Simulation summary

* rock-salt rubidium hydride: hybrid DFT (HSE06) calculated electronic band gap 3.59 eV; vs observed: band gap 4.91 eV (powder, optical transmission)
* trigonal BaCd2P2 (space group P-3m1): PET-OMAD-S (machine-learned potential) G_Hill 32.12 GPa, polycrystalline Young's modulus (Hill) 80.54 GPa, elastic stiffness constant C11 104.3 GPa, elastic stiffness constant C12 31.55 GPa, elastic stiffness constant C13 33.34 GPa, elastic stiffness constant C33 86.87 GPa
* orthorhombic K2TiSe3 (space group Cmcm): HSEsol calculated lowest direct bandgap 1.58 eV, volumetric mass density 3.43 g/cm³, energy above the convex hull of competing phases -15 meV atom⁻¹
* monoclinic KMoO3F (space group P21/m): HSE06, of the electrons alone, at long wavelengths double refraction 0.243, refractive index n 1.674
* β1-Cu3Al (space group Fm-3m): DFT-PBEsol N(E) within ~0.2 eV of EF 0.269 states/eV per atom, mean Fermi speed 11.67 10⁵ m/s, direction-averaged Drude plasma frequency 9.143 eV, direction-averaged ρλ 7.052 10⁻¹⁶ Ω m²
* tetragonal Cr5Ga3 (space group I4/mcm), double counting: fixed, kelvin: 600: PBEsol+DMFT at 600 K with a fixed double counting, paramagnetic paramagnetic DMFT band gap 0.0 eV, effective mass enhancement from dynamical mean-field theory 1.5, γ_DMFT per f.u. 21.2 mJ/(mol K²), max. long-lived local moment mz (DMFT, PM phase) 0.5 μ_B, largest instantaneous local magnetic moment along one axis from DMFT 2.17 μ_B
* hexagonal TaNb2CN2 (space group P-6m2): DFT-PBEsol (remark: without LO-TO splitting) highest phonon wavenumber at q = 0 (without LO–TO splitting) 675 cm⁻¹
* tetragonal Ba2ZrPbO6 (space group I4/m): optB88-vdW (remark: doubtful) harmonic mean of the directional hole effective masses 2.894 mₑ
* tetragonal ScZr2Te (space group I-4): DFT (r2SCAN) volumetric mass density 6.41 g/cm³, energy above the convex hull of competing phases 27 meV atom⁻¹, cohesive energy per atom 5.06 eV atom⁻¹, DOS(EF) 0.61 per eV per atom
* tetragonal Cr3PtN (space group P-4m2): r²SCAN+rVV10 V/N 12.2 Å³ per atom
* tetragonal LuHf2Nb3In2 (space group P4/mmm): PBEsol with the coupling to phonons electronic heat capacity coefficient γel 39.61 mJ/(mol K²)
* rhombohedral CaGeTe2 (space group R-3m): hybrid DFT (HSE06) calculated lowest direct bandgap 2.08 eV
* La4Cu2O4Se3 (space group R-3m): r²SCAN+rVV10 V/N 19.3 Å³ per atom
* breithauptite (nickel antimonide) (space group P63/mmc), under 5 GPa pressure: DFT-PBEsol ρ × λ parallel to the c axis 10.39 10⁻¹⁶ Ω m²
* Li3RhB2C2 (space group R-3m): the learned potential PET-MAD, at its own relaxed structure and not DFT's MLIP-relaxed volume 8.88 Å³ per atom, E_f (MLIP energies, MLIP-relaxed geometries) -0.389 eV atom⁻¹, MLIP energy above competing phases (MLIP-relaxed structures) 21 meV atom⁻¹
* tetragonal Cs3SbTe4 (space group P-421c): DFT (r2SCAN) calculated lowest direct bandgap 1.11 eV
* monoclinic Hg4OF2 (space group Cc): r²SCAN+rVV10 volumetric mass density 10.87 g/cm³, cohesive energy per atom 1.99 eV atom⁻¹
* C15 ZrMo2: WC N(E) within ~0.2 eV of EF 0.534 states/eV per atom
* monoclinic VReO6 (space group C2): r²SCAN+rVV10 volumetric mass density 4.20 g/cm³, energy above the convex hull of competing phases 79 meV atom⁻¹, cohesive energy per atom 5.69 eV atom⁻¹
* tetragonal TiTaMo2 (space group P4mm): DFT-PBEsol intrinsic resistivity at 300 K 15.1 micro-ohm cm
* orthorhombic La2Al3Ge4 (space group Cmce): DFT (r2SCAN) V/N 20.8 Å³ per atom
* orthorhombic Cs2GeCl4 (space group Pnma): DD-r²SCANH with spin-orbit coupling DD-r2SCANH minimum direct gap minus fundamental gap 0.10 eV
* Tl2SbBi (space group P4/mmm): DFT-PBE N(E) within ~0.2 eV of EF 0.492 states/eV per atom, mean Fermi speed 6.464 10⁵ m/s
* rhombohedral Ti2TaO (space group R-3m): linear response in PBEsol total EPC strength 0.50